DFT results

delafossite AgInO2, uniaxially strained by +2.4% along [1-100] by r2SCAN → calculated smallest direct gap 1.472 eV [experiment: unstrained AgInO2 (3-layer polytype, R-3m): smallest direct gap 3.0 eV (powder, diffuse reflectance)]
rhombohedral CdZn3S3Se [R3m] by PBEsol → calculated smallest direct gap 1.198 eV
tetragonal CdZnGeSe4 [I-4], uniaxially strained by -2.4% along [100] by DD-RSH-CAM → calculated smallest direct gap 2.130 eV
monoclinic LaYMo2N6 [Pm], uniaxially strained by -1.2% along [001] by PBEsol → calculated smallest direct gap 1.202 eV
Si2CN4 [Aea2], -1.5% biaxial strain in the (010) plane by r2SCAN → calculated smallest direct gap 4.934 eV
SiSn [P63mc], +3% biaxial strain in the (0001) plane, other dimensions held by B3PW91 → calculated smallest direct gap 0.759 eV
monoclinic Cd2OS [Cm], (010)-oriented surface, 7.7 Å thick by HSE06 → calculated smallest direct gap 2.222 eV
monoclinic Mg4ZnCdO6 [C2], uniaxially strained by +2% along [010] by mTASK → calculated smallest direct gap 4.057 eV
cubic Mg2RuH6 [Fm-3m], uniaxially strained by +1% along [111] by r2SCAN → calculated smallest direct gap 3.492 eV
Sr2CdZnO2Te2 [P3m1] by vdW-DF-cx → calculated smallest direct gap 1.288 eV
KNaZnSe2 [C2/c], (001) surface, 8.1 Å film by LDA → calculated smallest direct gap 1.830 eV
trigonal ordered MgS0.125Se0.875 [P3m1] by SCAN0 → calculated smallest direct gap 4.736 eV
PbSnSe2 [Amm2], -1% uniaxial strain along [010] by r2SCAN → calculated smallest direct gap 0.833 eV
monoclinic SnGeSeTe [P21/m] by HSE06 (remark: doubtful: the step to a band edge, which was taken from another method's bands, may not hold here) → calculated smallest direct gap 0.870 eV
tetragonal ordered In0.5Al0.5P [P-4m2], ε_biax = +1.5% in the (110) plane, all other strains zero by HSE06 → calculated smallest direct gap 2.323 eV [experiment: In0.5Al0.5P (alloy, F-43m): smallest direct gap 2.61 eV (film, 6e+17 carriers per cm³, p-type cladding layer in laser structure, photoreflectance)]
rhombohedral Mg4SnSe5 [R-3m] by r2SCAN0 → calculated smallest direct gap 2.909 eV
monoclinic CdHgSeTe [Pm] by sX-LDA → calculated smallest direct gap 0.323 eV
monoclinic ordered Ge0.75Si0.25 [P21/m] by HSE06 → calculated smallest direct gap 0.576 eV
monoclinic Ba2Nb2O7 [C2/m], 16 GPa by PBEsol → calculated smallest direct gap 2.630 eV